## Li$_{6}$BaCa$_{3}$P$_{2}$N$_{8}$ (space group No. 164)
r2SCAN+U ΔSCF, scaled to measurement results
remark: in a strongly distorted host
estimated energy of the first Ce³⁺ 4f–5d absorption band: 1.32 eV

## CaAlO(BO3) (space group Ccc2)
r2SCAN+U ΔSCF, scaled to measurement results
estimated energy of the first Ce³⁺ 4f–5d absorption band: 3.74 eV

## Gd(SeO$_{3}$)Cl (space group No. 62)
r2SCAN+U ΔSCF, scaled to measurement results
estimated energy of the first Ce³⁺ 4f–5d absorption band: 3.70 eV

## RaCaSiO$_{4}$ (space group No. 62)
PBEsol ΔSCF, scaled to measurement results
estimated energy of the first Ce³⁺ 4f–5d absorption band: 3.33 eV

## Rb$_{3}$GdMgHfO$_{6}$ (space group No. 5)
r2SCAN+U ΔSCF, scaled to measurement results
estimated energy of the first Ce³⁺ 4f–5d absorption band: 2.07 eV

## Ca$_{3}$Al$_{2}$Hf$_{2}$SiO$_{12}$ (space group No. 142)
PBEsol ΔSCF, scaled to measurement results
estimated energy of the first Ce³⁺ 4f–5d absorption band: 2.93 eV

## GdLuO$_{3}$ (space group No. 148)
PBEsol ΔSCF, scaled to measurement results
estimated energy of the first Ce³⁺ 4f–5d absorption band: 3.24 eV

## Ba2SiSe2S2 (space group P21/m)
PBEsol ΔSCF, scaled to measurement results
estimated energy of the first Ce³⁺ 4f–5d absorption band: 3.27 eV